Benchmark for 2H-MoSe2

C12. Calculations give 45 GPa with LDA, 40.3 GPa with GGA-PBEsol, 42.4 GPa with vdW-DF-cx, 42.8 GPa with r²SCAN, 37.7 GPa with MS2, 41.8 GPa with rev-vdW-DF2, 40.7 GPa with PBE0, 41 GPa with revPBE+D3, 33.2 GPa with GGA-PBE, 47.7 GPa with HSE06+D3, 42.5 GPa with optB88-vdW, 41.3 GPa with rVV10, 42.5 GPa with vdW-DF3-opt2 and 43.3 GPa with OFR2. Experiment gives 49 GPa (single crystal, micro-Brillouin light scattering).

Lattice thermal conductivity at 300 K. Calculations give 34.86 W/(m K) with Boltzmann equation in r2SCAN+D4, 33 W/(m K) with r2SCAN+rVV10 and 33.3 W/(m K) with Boltzmann equation in r2SCAN+rVV10. Measurements give 35 W/(m K) (thermal conductivity, in the basal plane, 295 K, time-domain thermoreflectance), 2.5 W/(m K) (thermal conductivity, along c, 295 K, time-domain thermoreflectance) and 30 W/(m K) (thermal conductivity, in the basal plane, 295 K, frequency-domain magneto-optical Kerr effect).

Bulk modulus. Calculations give 16.8 GPa with r2SCAN0, Reuss's bound, as under hydrostatic pressure, 26 GPa with PBE0, 50 GPa with r2SCAN+rVV10, 24.6 GPa with OFR2, Reuss's bound, as under hydrostatic pressure, 36.5 GPa with r2SCANh, 53.6 GPa with LDA, 1.69 GPa with PBE, Reuss's bound, as under hydrostatic pressure, 41.9 GPa with LDA, Reuss's bound, as under hydrostatic pressure, 11.1 GPa with MS2, Reuss's bound, as under hydrostatic pressure, 20.9 GPa with GGA-PBE, 40.3 GPa with GGA-PBEsol, 35.4 GPa with r²SCAN, 67.7 GPa with revPBE+D3 and 68.8 GPa with HSE06+D3. Experiment gives 45.7 GPa (2H, high-pressure X-ray diffraction).